Simulation summary

1. BaAuNpTe3 [Cmcm]: r²SCAN+rVV10 V/N 32.5 Å³/atom
2. TiNb2AlC3 [R3m]: DFT-PBEsol V/N 11.7 Å³/atom
3. Bi2 O8 Sb1 V1 [I-4]: DFT-r2SCAN V/N 13.2 Å³/atom
4. As1 Cs2 K1 [P6₃/mmc]: r²SCAN+rVV10 V/N 42.8 Å³/atom
5. F1 Lu1 S1 [P4/nmm]: DFT-r2SCAN V/N 15.3 Å³/atom [measured: F1 Lu1 S1 (R-3m): volume = 18.72 Å³/atom (diffraction)]
6. ScTaRu [Cmcm]: DFT-r2SCAN V/N 17.3 Å³/atom
7. Ag1 Cu3 O2 [R-3m]: DFT-r2SCAN V/N 14.1 Å³/atom
8. At1 Cl2 Li3 [Imm2], (001) plane strained biaxially by +2.4%: HISS V/N 24.8 Å³/atom
9. CsGaH4 [F-43m]: GAM V/N 21.9 Å³/atom
10. C₁₆H₂₂Br₂N₂ [P-1]: r²SCAN+rVV10 V/N 9.3 Å³/atom [measured: volume = 9.96 Å³/atom (298 K, diffraction)]
11. Al6 Nb2 Ni3 Rh1 [I4mm], P = 5 GPa: DFT-r2SCAN V/N 13.3 Å³/atom
12. Mg1 Pb1 Se2 [P-3m1]: PET-OMAD-S (machine-learned potential) V/N 24.5 Å³/atom
13. Fe6RhIr5 [Cmmm]: DFT-r2SCAN V/N 13.3 Å³/atom
14. Co5 Nb4 Sb5 [I-4]: DFT-r2SCAN V/N 18.2 Å³/atom
15. TaRh6Sb [I4/mmm]: DFT-r2SCAN V/N 14.8 Å³/atom
16. Mg2AgSn [P4/mmm]: DFT-r2SCAN V/N 20.4 Å³/atom